crystal & symmetry & system & functional & remark & result & experiment \\
\hline
hexagonal zinc telluride & P6_3mc, No. 186 & - & bond-order (force field) & - & atomic volume 27.4 Å³/atom & volume 27.59 Å³/atom (diffraction) \\
Ga5As2Sb3(100) & Imm2, No. 44 & 8.4 Å film & WC & - & conduction band minimum below the vacuum level 3.80 eV & - \\
fluorite cadmium fluoride & Fm-3m, No. 225 & - & PBEsol & without LO-TO splitting & maximum zone-center phonon frequency (no LO-TO splitting) 304 cm^-1 & highest zone-centre phonon 315 cm⁻¹ (300 K, Raman scattering) \\
Na3Al(BO3)2 & P-3m1, No. 164 & - & HSE06 & - & calculated minimum vertical gap between the valence and conduction bands 4.62 eV & - \\
YSc3Ni4Bi4 & P-43m, No. 215 & - & PET-OMAD-S (machine-learned potential) & - & atomic volume 20.1 Å³/atom & - \\
Sr2ZrTiO6 & I4/m, No. 87 & +1.5% biaxial strain in the (001) plane & PBE & - & calculated minimum direct band gap 2.542 eV & - \\
Sr2CdF6 & P-62m, No. 189 & - & r²SCAN & - & heat of formation -3.61 eV per atom & - \\
AgZnAl & P-3m1 & - & r²SCAN & - & net magnetization 0.00 μ_B/atom & - \\
IrSi2 & Fm-3m, No. 225 & - & linear response in PBEsol & - & λep 0.71 & - \\
CsNaWS4 & I-4, No. 82 & - & r²SCAN+rVV10 & - & calculated band gap Eg 2.16 eV & - \\
NaCrGeS4 & Pm, No. 6 & - & r²SCAN & - & largest local moment 2.68 μ_B; magnetization 0.00 T; FM stabilisation energy against the most favourable competing order -37 meV per magnetic atom & - \\
LaWO3 & Pnma, No. 62 & - & r²SCAN+U & - & largest local moment 1.40 μ_B; magnetization 0.00 T; FM stabilisation energy against the most favourable competing order -127 meV per magnetic atom & - \\
ScAgP2S6 & P-31c, No. 163 & nanosheet, 2 layers & PBE+D3(BJ) & - & energy of cleavage 0.34 J m⁻² & - \\
HfVS4 & C2/m, No. 12 & nanosheet, 2 layers & HSE06 & - & maximum atom-resolved spin moment 1.004 μ_B & - \\
TaW2CN2 & P-6m2, No. 187 & - & PET-MAD-S 1.6 (machine-learned potential) & - & C44 170.1 GPa; VRH Poisson's ratio 0.255; isotropic aggregate VP 5.771 km s⁻¹; shear sound speed (polycrystalline) 3.308 km s⁻¹; elastic-constant Debye temperature TD 499.7 K & - \\
SiTa & I-4m2, No. 119 & - & PBE & - & heat of formation 0.15 eV per atom & - \\
C15 ZrW2(110) & - & - & r²SCAN & - & surface energy per unit area 3.19 J m⁻² & - \\
Ba2ScOsO6 & Fm-3m & - & r²SCAN & - & density 7.41 g/cm3; decomposition energy (negative if stable) -119 meV atom⁻¹; E_coh 6.12 eV per atom & - \\
chalcopyrite CuBS2 & - & - & r²SCAN+rVV10 & - & density 4.12 g/cm3; decomposition energy (negative if stable) -30 meV atom⁻¹; E_coh 4.61 eV per atom & - \\
CsBC2N4 & I-42d & - & r²SCAN+rVV10 & - & density 2.63 g/cm3; E_coh 5.62 eV per atom & - \\
HfNb4MoSn2 & P-4m2, No. 115 & - & linear response in PBEsol & - & λep 1.85 & - \\
cubic rubidium sulfide & - & at 4 GPa & PET-MAD-S 1.6+D3(BJ) (machine-learned potential) & - & atomic volume 32.6 Å³/atom & Rb2S (Fm-3m) at ambient pressure: volume 37.31 Å³/atom (diffraction) \\
Tl2InGaTe4 & I-42m, No. 121 & - & HSE06 & - & net magnetization 0.00 μ_B/atom & - \\
rhombohedral aluminum carbide & R-3m, No. 166 & - & PBEsol & without LO-TO splitting & maximum zone-center phonon frequency (no LO-TO splitting) 861 cm^-1 & highest zone-centre phonon 864.4 cm⁻¹ (powder, Raman) \\